Simulation summary

TaNbO5 (space group Cc, no. 9) | r2SCAN+D4 (remark: without LO-TO splitting) | highest-frequency Γ mode without LO–TO splitting: 951 cm^-1
NiRuAl (space group P3m1) | MACE-MPA-0 (machine-learned potential) (remark: without LO-TO splitting) | highest-frequency Γ mode without LO–TO splitting: 335 cm^-1
TiNbC2 (space group P4/mmm) | DFT (PBEsol) (remark: without LO-TO splitting) | highest-frequency Γ mode without LO–TO splitting: 615 cm^-1
IrAu (space group Pm-3m, no. 221) | BLYP (remark: without LO-TO splitting) | highest-frequency Γ mode without LO–TO splitting: 147 cm^-1
β-brass (CuZn) (space group Pm-3m, no. 221), -1% biaxial strain in the (111) plane | DFT (PBEsol) (remark: without LO-TO splitting) | highest-frequency Γ mode without LO–TO splitting: 222 cm^-1
PtCu3 (space group Pm-3m, no. 221) | SevenNet-l3i5 (machine-learned potential) (remark: without LO-TO splitting) | highest-frequency Γ mode without LO–TO splitting: 225 cm^-1
NaZn2 (space group Fd-3m, no. 227) | PET-OMAD-S (machine-learned potential) (remark: without LO-TO splitting) | highest-frequency Γ mode without LO–TO splitting: 212 cm^-1
O3-NaCoO2, at 2.5 GPa | DFT (PBEsol) (remark: without LO-TO splitting) | highest-frequency Γ mode without LO–TO splitting: 586 cm^-1; vs lab value: NaCoO2 (R-3m) at ambient pressure: highest zone-centre phonon = 586 cm⁻¹ (powder, Raman scattering)
CdTl2Te4 (space group I-4, no. 82) | PET-OMAD-S (machine-learned potential) (remark: without LO-TO splitting) | highest-frequency Γ mode without LO–TO splitting: 153 cm^-1
zircon LuVO4 | DFT (PBEsol) (remark: without LO-TO splitting) | highest-frequency Γ mode without LO–TO splitting: 906 cm^-1; vs lab value: highest zone-centre phonon = 901 cm⁻¹ (Raman)
CaSn2N2 (space group P-3m1, no. 164) | DFT (r2SCAN) (remark: without LO-TO splitting) | highest-frequency Γ mode without LO–TO splitting: 555 cm^-1
cubic NbC, at 4 GPa | DFT (PBEsol) (remark: without LO-TO splitting) | highest-frequency Γ mode without LO–TO splitting: 555 cm^-1; vs lab value: NbC (Fm-3m) at ambient pressure: zone-centre TO phonon = 17 THz, or 567 cm⁻¹ (zone-centre optical mode, TO and LO not distinguished)